Computed values

Within HSE, BaSr₂O₃ (barium strontium oxide) (Immm) is found to have a formation energy of -2.67 eV per atom.
Within r²SCAN+rVV10, intermetallic YPd₅Sn (P4/mmm) is found to have a volume of 17.7 Å³ per atom.
intermetallic ScTiCo₂ (Fm-3m) was studied in r²SCAN, where its log moment slope with log volume equals 1.86 and its hydrostatic bulk modulus equals 129 GPa.
Co₄GeB (Pnma) was studied in r²SCAN, where its work of adhesion to MgO(001) by r2SCAN equals 0.76 J/m², its energy of the interface with MgO(001) by r2SCAN equals 1.84 J/m² and its wetting ratio with MgO(001) by r2SCAN equals 0.25.
HfS (hafnium sulfide) (P6₃/mmc) was studied in r²SCAN, where its elastic constant (C11) equals 242 GPa, its elastic constant (C12) equals 127 GPa, its elastic constant (C13) equals 96.2 GPa, its elastic constant (C33) equals 305 GPa and its elastic constant (C44) equals 162 GPa.
the CuSO₄(101) surface (P-42c) (t_film = 3.9 Å) was studied in HSE, where its calculated band gap equals 3.12 eV.
Within r²SCAN, Ir₂CuB₂ (iridium copper boride) (P-3m1) is found to have a magnetic moment of 0.00 μB per atom.
Within rVV10, a two-dimensional crystal of ScIBr (P2₁/m) (number of layers: 1) is found to have a cleavage energy of 0.28 J/m².
intermetallic NbW₆Mo (Cmmm) was studied in r²SCAN, where its field gradient Vzz (Nb) equals 0.99 ×10²¹ V/m², its field gradient's asymmetry (Nb) equals 0.27, its quadrupole coupling size (Nb) equals 7.69 MHz, its highest NQR line (Nb) equals 1.27 MHz, its field gradient Vzz (Mo) equals -2.31 ×10²¹ V/m² and its field gradient's asymmetry (Mo) equals 0.07.
K₃Mg₂PaS₆ (potassium magnesium protactinium sulfide) (C2/m) was studied in r²SCAN + spin-orbit coupling, where its valence spin splitting equals 0.00 meV, its valence spin splitting coefficient α equals 0.00 eV Å, its conduction spin splitting equals 0.00 meV and its conduction spin splitting coefficient α equals 0.00 eV Å.
Within rSCAN, VS (vanadium sulfide) (P-6m2) (remark: doubtful: it includes the strain energy of another functional's geometry) is found to have a formation energy of -1.03 eV per atom. Experimentally, VS (B8, P63/mmc) has a formation enthalpy of -188 kJ/mol (298 K).
Ta₃C₂P (P6₃/mmc) was studied in r²SCAN, where its mean Bader charge (Ta) equals 1.79 e, its mean Bader charge (C) equals -1.99 e and its mean Bader charge (P) equals -1.39 e.
intermetallic La₃CuAl₃ (C2/m) was studied in r²SCAN, where its shear modulus equals 24.5 GPa, its Young's modulus equals 62.6 GPa, its Poisson ratio equals 0.28, its density equals 5.38 g/cm³, its hydrostatic bulk modulus equals 41.8 GPa and its universal anisotropy index equals 2.1.
Within r²SCAN, a (10-10)-oriented surface of Mg₂HfZr₃N₆ (magnesium hafnium zirconium nitride) (P3m1) is found to have a surface energy of 1.74 J/m².
Within r²SCAN, intermetallic La₅Mg₄Ga₄ (I4/m) (remark: elastically unstable) is found to have an elastic constant (C11) of 53.6 GPa, an elastic constant (C12) of 54.9 GPa, an elastic constant (C13) of 33.1 GPa, an elastic constant (C33) of 86.7 GPa, an elastic constant (C44) of 38.6 GPa and an elastic constant (C66) of 34.7 GPa.
ZnTe (zinc telluride) (Pnma) (pressure: 2 GPa) was studied in PET-OMAD-S+D3(BJ) (machine-learned potential), where its volume equals 24.7 Å³ per atom. In the lab, ZnTe (F-43m) at ambient pressure shows a volume of 28.08 Å³/atom (diffraction).